1T-SiTe₂; r²SCAN+rVV10; average volume per atom: 27.9 Å³ per atom
CsI2 [C2/m], +4.5% shear strain between [010] and [100]; MACE-MPA-0+D3(BJ) (machine-learned potential) (remark: without LO-TO splitting); ω_max(Γ): 173 cm-1
Li2O2 [P-6m2]; r²SCAN; crystal density: 2.33 g/cc; decomposition energy (negative if stable): 31 meV/atom; cohesive energy of the solid: 3.69 eV/atom [experiment: Li2O2 (hexagonal, P63/mmc): density = 2.31 g/cm³ (298 K)]
Pnma PtSi(100) on a P3̄m1 Pd₃P₂S₈(0001) substrate; r²SCAN+rVV10 with HSE06 band edges (remark: this method failed a lab check: a barrier's change between two metals on one substrate); electron injection barrier: 0.636 eV; hole injection barrier: 1.89 eV
TlBiCl₆ [P312]; r²SCAN+D3(BJ); average volume per atom: 30.0 Å³ per atom
delafossite CuGaO₂ [R3̄m], Cr_{Cu} center, 25% Cr-doped; HSE06; calculated widest DOS gap near the Fermi level EF: 0.589 eV; calculated ε(lowest unoccupied) − ε(highest occupied): 0.589 eV; cell spin magnetic moment: 5 μB; largest local magnetic moment (spin contribution): 4.020 μB [experiment: undoped CuGaO2 (R-3m): band gap = 2.55 eV (powder, optical absorption)]
Ni2Ga2Ge [P-3m1]; SevenNet-0 (machine-learned potential) (remark: without LO-TO splitting); ω_max(Γ): 223 cm-1
SrCuSb [P6₃/mmc], (101̄0) facet, terminated by Cu (out of CuSb) over Sb (out of CuSb) and 2 Sr; r²SCAN+rVV10; specific surface energy: 0.90 J m⁻²
TaO₂Br [Cmcm]; r²SCAN+rVV10 (remark: no self-trapped carrier was found); EST (electron): 0.00 eV
RbBiCr₄O₁₄ [P2₁/c], Pb_{Bi} center; DD-RSH-CAM; (-1/+1) transition level above the valence band: 2.14 eV; (-1/+1) transition level below the conduction band: 2.71 eV
Ba₂P [Fd3̄m], (001) facet, 6.6 Å slab; PBEsol+D3(BJ)-ATM (remark: doubtful); workfunction: 2.31 eV
quartz (SiO₂) [P3₂21], F_{O} center; r²SCAN; metastable (0/+1) donor level above the valence band: 4.51 eV; metastable (-1/0) acceptor level above the valence band: 4.10 eV
Sc₄CuIn₃ [P4/mmm]; r²SCAN; C11: 107 GPa; C12: 59.5 GPa; C13: 63.6 GPa; C33: 103 GPa; C44: 62.2 GPa; C66: 52.9 GPa
BaNi2Al [Pmmn]; r²SCAN; Ba 5p orbital occupancy per atom: 6.0; EF-referenced center of mass of the occupied Ba 5p partial DOS: -13.75 eV; Ni 3d orbital occupancy per atom: 9.0; EF-referenced center of mass of the occupied Ni 3d partial DOS: -1.61 eV; Al 3p orbital occupancy per atom: 2.7; EF-referenced center of mass of the occupied Al 3p partial DOS: -2.53 eV
Ba(AsF6)F [P-1], K on Ba's site, in the growth that favours it most; r²SCAN with HSE06 band edges; E_form (EF at midgap): 0.02 eV
La(111)/YF₃(010); r²SCAN+rVV10 (remark: this method failed a lab check: a work of adhesion's change between two substrates); separation work: 0.71 J m⁻²; adhesion energy Wad (capped at twice the metal's surface energy): 0.71 J m⁻²; wetting angle: 99 deg
Hg₃BeTe₄ [P4̄3m]; r²SCAN+rVV10; specific heat capacity at 300 K: 0.170 J g⁻¹ K⁻¹
NdPdSn [Pnma]; r²SCAN; D(EF): 0.62 per eV per atom
LiLaIn₂Cl₆ [C2/m]; r²SCAN+rVV10; ΔE_hull: 77 meV/atom; cohesive energy of the solid: 3.80 eV/atom; crystal density: 3.52 g/cc
TiTa₅Fe₆ [Immm]; r²SCAN; magnetic moment: 0.41 μB/atom
Sr₂NiCuAs₂ [P6̄m2]; SevenNet-l3i5 (machine-learned potential); C44: 26.24 GPa; Poisson's ratio νH in the Hill approximation: 0.285; longitudinal wave velocity of the polycrystalline aggregate: 4.201 km/s; transverse elastic wave velocity in the polycrystal: 2.304 km/s; Debye temperature ΘD from the average sound velocity: 272.0 K
SrYAgSe2S [Cmcm], holes; r²SCAN+SOC; 300 K Seebeck coefficient when doped to 1e+18 carriers per cubic centimeter: 473 μV K⁻¹; 300 K Seebeck coefficient when doped to 1e+19 carriers per cubic centimeter: 283 μV K⁻¹; 300 K Seebeck coefficient when doped to 1e+20 carriers per cubic centimeter: 133 μV K⁻¹; 300 K Seebeck coefficient when doped to 1e+21 carriers per cubic centimeter: 52 μV K⁻¹
CsK₂PbCl₅ [Immm]; r²SCAN+rVV10; ΔE_hull: 67 meV/atom; cohesive energy of the solid: 3.34 eV/atom; crystal density: 3.14 g/cc; energy of formation including the spin-orbit interaction: -1.938 eV/atom
Y₈ZnIn₃ [P6₃mc]; r²SCAN; magnetic moment: 0.20 μB/atom